Simulation summary

Au2Sc in I4/mmm, No. 139 / HSE / volume: 18.4 Å³/atom
Ag2SSe3SiZn in Cm, No. 8 / GAM (remark: doubtful) / hole mass (harmonic mean over directions): 0.851 m_e
β-AuTi3 in Pm-3n, No. 223, substitutional W on the Au site (WAu), substituted fraction x = 1/8 / PBEsol+SOC / density of states within about 0.4 eV of the Fermi level: 1.180 states/eV per atom
WO(PO4) in P212121 / r2SCAN+U shifted to the HSE06 gap / refractive index at 589 nm (along a): 2.94 / refractive index at 589 nm (along b): 2.75 / refractive index at 589 nm (along c): 2.13
ScHfFe2 in Fm-3m / r²SCAN / permittivity at 633 nm (ε1): -1.9 / permittivity at 633 nm (ε2): 25
Ga4Mg3Pd2 in C2/m, No. 12 / r²SCAN (remark: metallic, and in good metals electrons carry most of the heat) / bulk over shear modulus: 2.65 / longitudinal sound speed: 4.59 km/s / transverse sound speed: 2.30 km/s / mean sound speed: 2.58 km/s / Debye temperature: 299 K / minimum lattice thermal conductivity: 0.78 W/(m K)
AlInTe3 in Cc, No. 9 / r²SCAN / volume: 35.1 Å³/atom
AlCuGaO4 in P4_122, No. 91 / HSE / sizes of the largest moments within atomic spheres (Cu): 0.76 μB
Mg3S4Zn in P-43m, No. 215 / r²SCAN / electrons per atom (filled shells, Zn 3d): 10 / band centre from the valence band top (filled shells, Zn 3d): -5.38 eV / electrons per atom (filled shells, S 3p): 5.4 / band centre from the valence band top (filled shells, S 3p): -1.52 eV
CZnZr2 in Cmcm, No. 63 / the RPA on formation and cohesion (on r2SCAN's orbitals) / cohesive energy by the RPA: 5.70 eV per atom
CsPa2Br8 in P-1 / r2SCAN+rVV10 / field gradient Vzz (Cs): 5.30 ×10²¹ V/m² / field gradient's asymmetry (Cs): 0.51 / quadrupole coupling size (Cs): 0.440 MHz / highest NQR line (Cs): 0.092 MHz
Pd2PtZn4 in Cmmm / r²SCAN / width of hyperbolic range: 0.00 eV / mean interband ε2 from 800 to 2500 nm: 43
N4Na2TiU in P2/m, No. 10 / HSE / theoretical least direct gap: 1.99 eV / theoretical band gap with spin-orbit coupling: 1.57 eV / theoretical least direct gap with spin-orbit coupling: 1.99 eV
Pd7Se4(010) [P2_12_12] on top of Ba3SnO(100) [Pm-3m] / r2SCAN+rVV10 / work of separation: 2.19 J/m² / shortest distance across: 2.15 Å / contact potential: 2.30 eV
CaSb2O4 in P42/mbc, (110) surface / r²SCAN / surface energy: 0.38 J/m2
Ba2LaO6Ru in P-1, No. 2, under an applied pressure of 8 GPa / HSE (remark: not the ground state; without LO-TO splitting) / top optical phonon: 808 cm-1
CsLi2NbS4 in I-42m, No. 121 / r2SCAN+rVV10 / mean electron mass: 1.60 m_e
As2Na2Th in P-3m1, No. 164 / r2SCAN+rVV10 / energy above hull: 0.0 meV/atom / cohesive energy: 3.98 eV/atom / density: 5.45 g/cm³ / formation energy with spin-orbit coupling: -1.034 eV/atom
AlInTe2 in Cm, No. 8 / M08-HX / theoretical band gap: 3.21 eV
amorphous Fe59B21P20 / r²SCAN (remark: a learned potential made the glass) / density: 6.603 g/cm³ / mean coordination: 11.0 / mean bond length: 2.414 Å / formation energy: -0.0878 eV/atom
BeTe(110) covered by VSi2 / r2SCAN with HSE06 band edges (remark: this method failed a lab check: a barrier's change between two contacts on one III–V crystal; this method failed a lab check: a barrier's change between two nitrides or other such compounds on Si or Ge) / electron barrier: 1.72 eV / hole barrier: 0.688 eV
an amorphous solid of 34.0% N, 66.0% Si by atoms, at 3.3 g/cm³ / r2SCAN+rVV10 (remark: a learned potential made the glass; the glass is under strong stress; this method failed its lab check; its conductivities tend to be low) / Allen-Feldman thermal conductivity at 300 K: 1.05 W/(m K) / thermal diffusivity at 300 K: 0.456 mm²/s
niobium pentabromide in P-1, No. 2 / HSE06+D3 / energy of formation: -0.90 eV/atom; vs observed: NbBr5 (monoclinic): formation enthalpy = -556 kJ/mol (298 K)
CuPd6SiSr2 in C2/m, No. 12 / r²SCAN / colour CIELAB (L*): 78 / colour CIELAB (a*): 0.00 / colour CIELAB (b*): 0.00 / colour CIELAB (C*): 0.00
GeO3Sn in P2_1/c, No. 14, (100)-oriented surface, terminated by O over Ge, from the bulk band edges / r2SCAN+rVV10 / surface ionization energy: 6.07 eV
Mg2PtAg in P4/mmm / r²SCAN / states at Fermi level with spin-orbit coupling: 0.36 per eV per atom
HfRu(110) [Pm-3m] on top of RbLaS2(10-14) [R-3m] / r2SCAN+rVV10 / shortest distance across: 2.61 Å / interface dipole: 2.11 eV
Ag2CdGa2S8Zn3 in P1, No. 1 / r²SCAN / Frohlich binding (hole): 47 meV / Frohlich binding (electron): 19 meV
NaAlSe2 in C2, +1.2% uniaxial strain along [010] / MACE-MPA-0 (machine-learned potential) / volume: 37.0 Å³/atom; vs observed: unstrained NaAlSe2 (C2/c): volume = 24.88 Å³/atom (diffraction)
As2NbP2W in Cm, No. 8 / AM05 / density of states within about 0.2 eV of the Fermi level: 0.434 states/eV per atom
Cl5Hg7InS6 in P-1, No. 2 / r2SCAN+rVV10 shifted to the HSE06 gap / refractive index at long wavelengths: 2.33 / electronic permittivity: 5.41 / refractive index at 589 nm: 2.45 / birefringence at long wavelengths: 0.166 / birefringence at 589 nm: 0.196 / onset of direct absorption at 1 per μm: 2.97 eV
BCl2Hf2 in R-3m, No. 166 / r2SCAN+rVV10 / wavelength (dip in reflectance): 420 nm / reflectance (dip in reflectance): 16 %